First-principles data

CaCuZn (P-62m) was studied in PET-OMAD, quasi-harmonic to first order, on a structure that the potential relaxed and DFT didn't, where its mean linear thermal expansivity at 300 K calculated with a machine-learned force field (MLFF) equals 16.9 ×10⁻⁶ K⁻¹, its a-axis CTE at 300 K (MLIP) equals 68.9 ×10⁻⁶ K⁻¹, its linear thermal expansion coefficient along the b axis at 300 K from a machine-learned potential equals 68.9 ×10⁻⁶ K⁻¹ and its axial thermal expansivity (1/c)(dc/dT) at 300 K from an ML potential equals -87.2 ×10⁻⁶ K⁻¹. Hf2CO (P-3m1) was studied in r2SCAN meta-GGA, where its lowest optical-branch frequency at the BZ center (negative for an imaginary mode) equals 129.8 1/cm. Within EAM (force field), FePtNi6 (Cmcm) (+1.5% biaxial strain parallel to (010)) is found to have a volume per atom of 11.3 Å³/atom. Within r2SCAN+rVV10, Pb2ThKrO4 (P4/mmm) is found to have a theoretical electronic band gap of 2.47 eV. Within r2SCAN (on a learned potential's structures, which DFT didn't relax again where its forces were small, with any size correction from that potential's own relaxations), tetragonal Na3SbS4 (ion: Na, by: vacancy, directions: 1) is found to have an activation energy for sodium vacancy hopping of 0.05 eV. Within r2SCAN+rVV10, the (102) Ba8Ge8H3 surface (Pm) is found to have a surface formation energy of 0.66 J m-2. antifluorite K2Se was studied in r2SCAN meta-GGA, where its volumetric mass density equals 2.300 g cm⁻³, its average distance from each atom to its closest neighbor equals 3.328 Å, its cell length a equals 7.685 Å and its ⟨d⟩ from the Se site to its 8 NNs equals 3.328 Å. When it is measured, the density is 2.29 g/cm³ and a = 7.676 Å (antifluorite). LiHg2TaF8 (P-1) was studied in HSE06, of the electrons alone, at long wavelengths, where its birefringence equals 0.214 and its index of refraction equals 1.510. Ga2AlAs3 (I-4m2) was studied in GLLB-SC, where its hole effective mass m_h* harmonically averaged over directions equals 0.170 m0. Within r2SCAN meta-GGA, Ca3YNi6 (Cm) is found to have a volumetric mass density of 5.30 g cm⁻³, a decomposition energy ΔE_d (compound minus competing phases) of 37 meV atom⁻¹, a crystal binding energy relative to isolated atoms of 4.00 eV per atom and a D(E_F) of 0.59 per eV per atom. CuAu3 (Pm-3m) was studied in PET-OMAD-S (machine-learned potential), where its volume per atom equals 15.6 Å³/atom. Experiment gives it a volume of 15.58 Å³/atom (diffraction). AlBN2 (R3m) (-0.8% biaxial strain parallel to (0001)) was studied in DFT (PBEsol), where its cell length a equals 2.824 Å, its c-axis lattice parameter equals 14.06 Å, its volumetric mass density equals 3.376 g cm⁻³, its average distance from each atom to its closest neighbor equals 1.637 Å, its minimum distance from B to its nearest neighbors equals 1.518 Å and its longest B bond length in the first coordination shell equals 1.518 Å. Within DFT (PBE), body-centered cubic V (16 GPa) is found to have an average DOS within approximately ±0.2 eV of the Fermi level of 1.570 states/eV per atom, an average v_F of 4.451 10⁵ m/s, an orientationally averaged unscreened plasma frequency of 9.073 eV and a direction-averaged ρλ of 3.157 10⁻¹⁶ Ω m². Measurements on V (Im-3m) at ambient pressure find a plasma energy of 5.16 eV (Drude fit by eye to infrared optical constants). Within r2SCAN meta-GGA, half-Heusler MgPtSn is found to have a volumetric mass density of 8.99 g cm⁻³, a decomposition energy ΔE_d (compound minus competing phases) of -35 meV atom⁻¹, a crystal binding energy relative to isolated atoms of 4.28 eV per atom and a D(E_F) of 0.41 per eV per atom. BaHgO2 (R-3m) ((0001) plane strained biaxially by -1.5%, remaining dimensions unchanged) was studied in DFT (PBEsol), where its theoretical electronic band gap equals 2.46 eV. Within PET-OMAD-S (machine-learned potential), body-centered cubic K (6 GPa) is found to have an incompressibility of 20 GPa. When K (Im-3m) at ambient pressure is measured, the bulk modulus is 3.4 GPa (from measured elastic constants).